In the lab, Cs2UO2Cl4 (C2/m) shows a refractive index of 1.695 (at 589 nm, greatest principal value). Within r2SCAN and r2SCAN+rVV10, monoclinic Cs2UO2Cl4 (C2/m, No. 12) is found to have an electronic permittivity of 2.87, an ionic permittivity of 2.78, a refractive index of 1.69, a birefringence of 0.117, a reflectance below the gap of 0.066 and an electronic polarisability of 23.4 Å³ per formula unit.
triclinic PtAuF6 (P-1, No. 2) was studied in r2SCAN and HSE06, where its electronic permittivity equals 3.29, its ionic permittivity equals 2.09, its refractive index equals 1.81, its birefringence equals 0.189, its reflectance below the gap equals 0.084 and its electronic polarisability equals 11.6 Å³ per formula unit.
C6H12Cl2GeSe2 (Cmc21) was studied in HSE06, where its electronic permittivity equals 3.55, its refractive index equals 1.88, its birefringence equals 0.417, its reflectance below the gap equals 0.094 and its electronic polarisability equals 29.8 Å³ per formula unit.
Within r²SCAN, triclinic Sn2B2O5 (P1, No. 1) is found to have an electronic permittivity of 4.29, an ionic permittivity of 9.05, a refractive index of 2.07, a birefringence of 0.053, a reflectance below the gap of 0.122 and an electronic polarisability of 14.6 Å³ per formula unit.
Measurements on SnO2 (P42/mnm) find an electronic permittivity of 4.05 (average over crystal directions). Within B3LYP, rutile SnO2 is found to have an electronic permittivity of 4.02.
Within r2SCAN and r2SCAN+rVV10, tetragonal Zn2GeTe4 (I-42m, No. 121) is found to have an electronic permittivity of 9.55, an ionic permittivity of 2.16, a refractive index of 3.09, a birefringence of 0.072, a reflectance below the gap of 0.261 and an electronic polarisability of 37.4 Å³ per formula unit.
Within r2SCAN+U and HSE06, monoclinic Ga2V4O9 (C2/c, No. 15) is found to have an electronic permittivity of 4.95, an ionic permittivity of 11.4, a refractive index of 2.23, a birefringence of 0.097, a reflectance below the gap of 0.144 and an electronic polarisability of 20.4 Å³ per formula unit.
cubic Sr2CrNbO6 (Fm-3m, No. 225) was studied in HSE06, where its electronic permittivity equals 4.70, its refractive index equals 2.17, its birefringence equals 0.000, its reflectance below the gap equals 0.136 and its electronic polarisability equals 16.2 Å³ per formula unit.
Within HSE06, rhombohedral Ni7(TeO3)6Cl2 (R-3, No. 148) is found to have an electronic permittivity of 3.85, a refractive index of 1.96, a birefringence of 0.052, a reflectance below the gap of 0.106 and an electronic polarisability of 56.8 Å³ per formula unit.
monoclinic Zn(BF4)2 (C2/c, No. 15) was studied in r2SCAN and r2SCAN+rVV10, where its electronic permittivity equals 1.91, its ionic permittivity equals 1.91, its refractive index equals 1.38, its birefringence equals 0.044, its reflectance below the gap equals 0.026 and its electronic polarisability equals 6.95 Å³ per formula unit.
Within HSE06, tetragonal SrCa2AsN (P4/mmm, No. 123) is found to have an electronic permittivity of 7.61, a refractive index of 2.76, a birefringence of 0.157, a reflectance below the gap of 0.219 and an electronic polarisability of 18.9 Å³ per formula unit.
Pb3W2O9 (C2) was studied in r2SCANh, where its electronic permittivity equals 5.07, its lowest optical vibration at Γ equals 27 cm⁻¹ and its highest vibration at Γ, with the longitudinal shift equals 942 cm⁻¹.
MgAgAs-type ErAuSn was studied in r²SCAN, where its electronic permittivity equals 19.3, its ionic permittivity equals 0.96, its refractive index equals 4.40, its birefringence equals 0.000, its reflectance below the gap equals 0.396 and its electronic polarisability equals 15.0 Å³ per formula unit.